1. Rb2O [R-3m, #166]: PBEsol C33 1.38 GPa, C44 0.45 GPa
2. Pd3Ir4V [I4/mmm, #139], cell parameters taken from VIr4Ni3: r²SCAN C33 674.0 GPa, C44 288.3 GPa, Poisson's ratio (Voigt–Reuss–Hill average) 0.316, aggregate compressional wave velocity VP 6.385 km s⁻¹, transverse wave speed cT in a polycrystalline solid 3.314 km s⁻¹, Debye temperature from elastic constants 473.5 K
3. Ga4CuRh3 [I4/mmm, #139]: r²SCAN C33 202.0 GPa, C44 80.00 GPa, Poisson's ratio (Voigt–Reuss–Hill average) 0.343, aggregate compressional wave velocity VP 5.082 km s⁻¹, transverse wave speed cT in a polycrystalline solid 2.484 km s⁻¹, Debye temperature from elastic constants 348.1 K
4. CaRu2GeAs [I4mm]: PBEsol C33 166.3 GPa, C44 51.73 GPa, Poisson's ratio (Voigt–Reuss–Hill average) 0.281, aggregate compressional wave velocity VP 5.251 km s⁻¹, transverse wave speed cT in a polycrystalline solid 2.897 km s⁻¹, Debye temperature from elastic constants 369.2 K
5. pyrochlore Ti2Y2O7: BLYP C33 322 GPa, C44 87.5 GPa, C66 87.5 GPa; vs experimental value: C44 97.18 GPa (single crystal, resonant ultrasound spectroscopy)
6. rutile TiO2 [P42/mnm, #136]: PBE C33 474 GPa, C44 115 GPa, C66 212 GPa; vs experimental value: C33 460 GPa (rutile, single crystal), C44 123.9 GPa (rutile, single crystal), C66 194 GPa (rutile, single crystal, 293 K)
7. sanmartinite (WZnO4): PBE+D3 C33 276 GPa, C44 62.7 GPa, C66 22.7 GPa
8. cubic perovskite MnTlCl3 [Pm-3m, #221]: BEEF-vdW C33 47.9 GPa, C44 14.8 GPa, C66 14.8 GPa